DFT results

We ran HSE06 on a random alloy of ZnSn(As1−xPx)2 (x = 0.25) in I-42d and found that its calculated band gap is 0.99 eV.

When ScIrGa2 in Cmcm (at 3 GPa) is calculated with HSE06, the calculated band gap is 0.00 eV.

We ran HSE06 on the (110) surface of TiPtAu in I4mm (9.4 Å film) and found that its calculated band gap is 0.00 eV.

We ran HSE06 on Hf2ON2 in P1 and found that its calculated band gap is 3.02 eV.

We ran HISS on Ni4AgSe8 in F-43m (+2.4% [111] uniaxial strain) and found that its calculated band gap is 0.00 eV.

We ran SOGGA on CsAg3F6 in Cmmm and found that its calculated band gap is 0.00 eV.

When chromium oxybromide (CrOBr) in Pmmn is calculated with HSE06, the calculated band gap is 2.77 eV.

When Pb3ZnSTe3 in R3m (at the lattice parameters of Cd3ZnSTe3) is calculated with r2SCANh (remark: doubtful: a control may not isolate what it is meant to, or may not be quite as described), the calculated band gap is 1.04 eV.

When Hg2ZnSeTe2 in P3m1 (at 4 GPa) is calculated with vdW-DF, the calculated band gap is 0.00 eV.

When zinc metatitanate (ZnTiO3) in Cmc21 (+3% [010] uniaxial strain) is calculated with PBEsol, the calculated band gap is 2.26 eV. Experiment gives unstrained ZnTiO3 (R-3) a band gap of 3.1 eV.

We ran HSE06 on CrHfCN in Fdd2 and found that its calculated band gap is 0.00 eV.

When Ba2Al2O5 in P4/mmm (at 20 GPa) is calculated with WC, the calculated band gap is 0.88 eV.

We ran HSE06 on CrB3 in R-3m (at the lattice parameters of VB3) and found that its calculated band gap is 0.00 eV.

We ran r2SCAN+rVV10 on SrCuScTe3 in P21/m and found that its calculated band gap is 0.36 eV.

When ordered NdIn0.5Ga0.5 in P4/mmm (at the lattice parameters of La2InGa) is calculated with PBEsol+SOC, the calculated band gap is 0.00 eV.

When HfNiCuAl in P-3m1 is calculated with PBEsol, the calculated band gap is 0.00 eV.

When BaCuSb in P63/mmc (+1.5% (10-10) biaxial strain) is calculated with PBEsol, the calculated band gap is 0.00 eV.

When Ba3Y4O9 in R32 is calculated with HSE06, the calculated band gap is 4.79 eV. In experiments on Ba3Y4O9 (R3), the band gap is 5.59 eV (powder, diffuse reflectance).

When the (10-10) surface plane of Ru5Rh in R32 (4.0 Å thin film) is calculated with HISS, the calculated band gap is 0.00 eV.

We ran HSE06 on ordered BaHf0.5Ti0.5O3 in Fm-3m and found that its calculated band gap is 3.99 eV. In experiments on BaHf0.5Ti0.5O3 (alloy, amorphous), the optical gap is 4.6 eV (film, direct allowed transition fit, spectroscopic ellipsometry).

When PbCd4Te5 in R3m is calculated with TPSS, the calculated band gap is 1.07 eV.

We ran HSE06 on C16H12BrClO2S in P-1 and found that its calculated band gap is 4.14 eV.

We ran HISS on the (001) surface plane of RuNi5 in Pmmn (10.0 Å thin film) and found that its calculated band gap is 0.00 eV.

When Bi2Po3 in R-3m is calculated with HSE06, the calculated band gap is 0.00 eV.

We ran PBEsol on TiGa3 in Pm-3m (on the lattice of TiAl3) and found that its calculated band gap is 0.00 eV. Experiment gives unstrained TiGa3 (tetragonal, I4/mmm) a band gap of 0 eV (a metal, no gap).

We ran G0W0 from r2SCAN with spin-orbit coupling on stannite CCoTS (single point on the r2SCAN geometry) and found that its calculated band gap is 0.98 eV.

When a sheet of InGaSSe2 (two layers, turned 180°, Se over Ga) is calculated with HSE06+D3(BJ) (remark: doubtful: the run may have ended in a false, metastable or unconverged electronic or spin state), the calculated band gap is 0.26 eV.

We ran HSE06 on BaO2 in P21/c and found that its calculated band gap is 4.41 eV.

We ran HSE06 on La3UZr2N6 in C2/m and found that its calculated band gap is 0.00 eV.

When LaWO4 in C2/c (+2% (010) biaxial strain) is calculated with r2SCAN, the calculated band gap is 0.00 eV.

We ran HSE06 on ordered In2Al2Sn0.5Si0.5Te4 in P-4 and found that its calculated band gap is 1.78 eV.

When LiTbGe in P-62m is calculated with r2SCAN (remark: 4f levels left out), the calculated band gap is 0.00 eV.